Calculated properties

titanium trisulphide (TiS3) (space group Cmcm, #63) was studied in rVV10 (remark: without LO-TO splitting), where its ω_max(Γ) equals 529 1/cm. Experiment gives TiS3 (monoclinic, P21/m) a highest zone-centre phonon of 556 cm⁻¹ (300 K, Raman spectroscopy). ScIn2GaO6 (space group P-6m2, #187) was studied in GGA-PBEsol (remark: without LO-TO splitting), where its ω_max(Γ) equals 646 1/cm. V5Pt (space group Cmmm, #65) was studied in GGA-PBEsol (remark: without LO-TO splitting), where its ω_max(Γ) equals 296 1/cm. tau-manganese aluminum (space group P4/mmm, #123) (-1% axial strain in the [100] direction) was studied in r²SCAN (remark: without LO-TO splitting), where its ω_max(Γ) equals 326 1/cm.